First-principles data

When K2MoO4 (C2/m) is measured, the field gradient asymmetry is 0.65 (for Mo, by magic-angle-spinning NMR, on a powder) and the quadrupole coupling is 1.26 MHz (for Mo, for ⁹⁵Mo, by magic-angle-spinning NMR, on a powder). Calculations on potassium orthomolybdate (K2MoO4) [#12] with r2SCAN meta-GGA yield a main component V_zz of the EFG tensor at Mo of -3.01 ×10²¹ V/m², an asymmetry parameter η of the Mo EFG tensor of 0.48, a magnitude of the Mo quadrupole coupling constant of 1.60 MHz and a highest ν_NQR(Mo) of 0.462 MHz.